We ran r2SCAN on orthorhombic RhZrSi [Pnma, orthorhombic] and found that its plasma energy is 3.1 eV, its root mean square Fermi speed is 0.31 ×10⁶ m/s, its states of both spins at Fermi level is 0.58 per eV per atom, its electron phonon coupling lambda is 0.58, its transport electron phonon coupling is 0.61 and its phonon energy below which half of the transport coupling lies is 17 meV.

Measurements on MnS2 (Pa-3) find a band gap of 2.0 eV (approximate value quoted from Zhou et al.). We ran r2SCAN on cubic MnS2 [Fd-3m, cubic] and found that its calculated band gap is 0.00 eV.

When orthorhombic Ir5MgSc6 [Immm, orthorhombic] is calculated with r2SCAN, the states at Fermi level with spin-orbit coupling is 0.31 per eV per atom and the cohesive energy with spin-orbit coupling is 5.76 eV/atom.

We ran r2SCAN on Ti3CoNi2 [P4/mmm] and found that its resistivity times mean free path along worst axis is 14.6 ×10⁻¹⁶ Ω m² and its spin polarisation of current is -30 %.

When the (110) surface plane of orthorhombic Ir3LiO6 [Pnnm, orthorhombic] is calculated with r2SCAN (remark: perhaps lowered by a distortion), the surface energy is 1.44 J/m².

We ran r²SCAN+rVV10 on orthorhombic CuGeO3 and found that its elastic constant (C44) is 33.9 GPa, its elastic constant (C55) is 28.6 GPa and its elastic constant (C66) is 37.9 GPa.

When triclinic Cr2FeCuO7 [P1, triclinic] is calculated with r2SCAN, the Curie temperature is 276 K, the mean field temperature is 416 K, the Curie Weiss temperature is -188 K, the magnon bandwidth is 334 meV and the spin wave stiffness is 453 meV Å².

We ran r2SCAN on monoclinic Cu2NiLa2 [C2/m, monoclinic] and found that its colour CIELAB (L*) is 80, its colour CIELAB (a*) is 2, its colour CIELAB (b*) is 4 and its colour CIELAB (C*) is 4.

When NaS2 [I-42d] (at 300 K) is calculated with r2SCAN, the frequency below which heat is carried in 100 nm grains (50%) is 34 cm-1 and the frequency below which heat is carried in 100 nm grains (90%) is 109 cm-1.

We ran r2SCAN on tetragonal PuRb4F10 [P4/m, tetragonal] and found that its energy above hull is 19 meV/atom, its cohesive energy is 4.04 eV/atom, its density is 4.37 g/cm³ and its formation energy with spin-orbit coupling is -3.058 eV/atom.

We ran r2SCAN on NaLaMgWO6 [C2/m] and found that its electrons per atom (filled shells, O 2p) is 5.0 and its band centre from the valence band top (filled shells, O 2p) is -2.11 eV.

We ran HSE06 on tetragonal NaCsTe [P4/nmm, tetragonal] and found that its electronic permittivity is 3.95, its refractive index is 1.99, its birefringence is 0.027, its reflectance below the gap is 0.109 and its electronic polarisability is 14.0 Å³ per formula unit.

We ran r²SCAN + spin-orbit coupling on monoclinic InBiS [C2/m, monoclinic] (remark: The undoped crystal's own electrons and holes change the coefficient by 10 μV/K or more up to 10¹⁹ per cm³ at 600 K and up to 10¹⁹ at 900 K, and the second set's often at heavier doping and lower temperature too. Those values hang on the gap, and on giving electrons and holes the same relaxation time. r2SCAN usually makes a gap too narrow. HSE06 gives these bands a gap of 0.41 eV) and found that its undoped Seebeck coefficient (third, 300 K) is -440 μV/K, its undoped Seebeck coefficient (third, 600 K) is -217 μV/K and its undoped Seebeck coefficient (third, 900 K) is -167 μV/K.

We ran r²SCAN, against HSE06's band edges on a tin atom occupying a scandium lattice site (SnSc) in monoclinic Sc2Sr2O5 [C2/m, monoclinic] and found that its defect's donor level, below the conduction-band bottom is 1.61 eV, its defect's acceptor level, above the valence-band top is 3.65 eV, its defect's deepest level, from the nearer band edge is 1.61 eV, its peak of the defect's emission is 2.18 eV and its defect's classical barrier to capture is 0.95 eV.

We ran rVV10 on ScAuTe3 [Cmc21] and found that its lowest optical phonon at the zone centre (negative if imaginary) is 28.42 cm⁻¹.

When Rh7Te [Fm-3m] is calculated with r2SCAN, the shear modulus is 119 GPa, the Young's modulus is 307 GPa, the Poisson ratio is 0.29, the density is 12.2 g/cm³, the hydrostatic bulk modulus is 249 GPa and the universal anisotropy index is 0.25.

We ran r²SCAN with HSE06 band edges on a nitrogen atom occupying an oxygen lattice site (NO) in tetragonal InO [I4/mmm, tetragonal] (growth conditions giving the lowest defect formation energy) (remark: further charges may be stable) and found that its formation energy with Fermi level at valence band top (charge +3) is 3.40 eV, its formation energy with Fermi level at valence band top (charge +2) is 2.92 eV, its formation energy with Fermi level at valence band top (charge +1) is 3.60 eV, its formation energy with Fermi level at valence band top (charge 0) is 2.74 eV and its formation energy with Fermi level at valence band top (charge -1) is 3.21 eV.

When orthorhombic NiZr3N [Cmcm, orthorhombic] is calculated with r2SCAN, the resistivity times mean free path along worst axis is 25.8 ×10⁻¹⁶ Ω m².

When monoclinic Fe3Li3O8 [C2/m, monoclinic] is calculated with r²SCAN+U, the energy above hull is 101 meV/atom and the density is 3.84 g/cm³.

We ran r2SCAN on tetragonal Zn3Rh4Hf [P4/mmm, tetragonal] and found that its permittivity at 633 nm (ε1) is 6.1 and its permittivity at 633 nm (ε2) is 19.

We ran r2SCAN on the (110) surface of Ni12P5 [I4/m] (ending in Ni over P) and found that its outer atoms move out from slab middle (Ni) is -0.16 Å.

We ran r2SCAN on NiAs-type TiSe and found that its plasma frequency is 2.05 eV, its rms Fermi velocity is 2.36 ×10⁵ m/s, its resistivity times mean free path is 30.9 ×10⁻¹⁶ Ω m², its lowest plasma frequency is 2.04 eV, its highest plasma frequency is 2.08 eV and its resistivity times mean free path along best axis is 29.8 ×10⁻¹⁶ Ω m².

We ran r²SCAN+U on monoclinic CeBaCl4 [C2/c, monoclinic] and found that its net magnetic moment is 0.00 μB per atom.

When tetragonal TaAlCa2O6 [P4mm, tetragonal] is calculated with r2SCAN, the nearest neighbours (Al–O) is 1.88 Å, the nearest neighbours (Ta–O) is 1.94 Å and the nearest neighbours (Ca–O) is 2.68 Å.